Simulation summary

| crystal | space group | system | theory | remark | top optical phonon [cm-1] | expt. |
|---|---|---|---|---|---|---|
| tetragonal double perovskite barium yttrium tantalate | - | - | r2SCAN0 | without LO-TO splitting | 846 | - |
| CaAg6Ga2 | P4/mmm | - | PBEsol | without LO-TO splitting | 234 | - |
| monoclinic wolframite-type copper tungstate | - | +1% (010) biaxial strain | r2SCAN | not the ground state; without LO-TO splitting | 912 | unstrained CuWO4 (P-1): highest zone-centre phonon = 905.9 cm⁻¹ (single crystal, Raman scattering) |
| OsLu2LiO6 | #14 | - | SevenNet-0 (machine-learned potential) | without LO-TO splitting | 670 | - |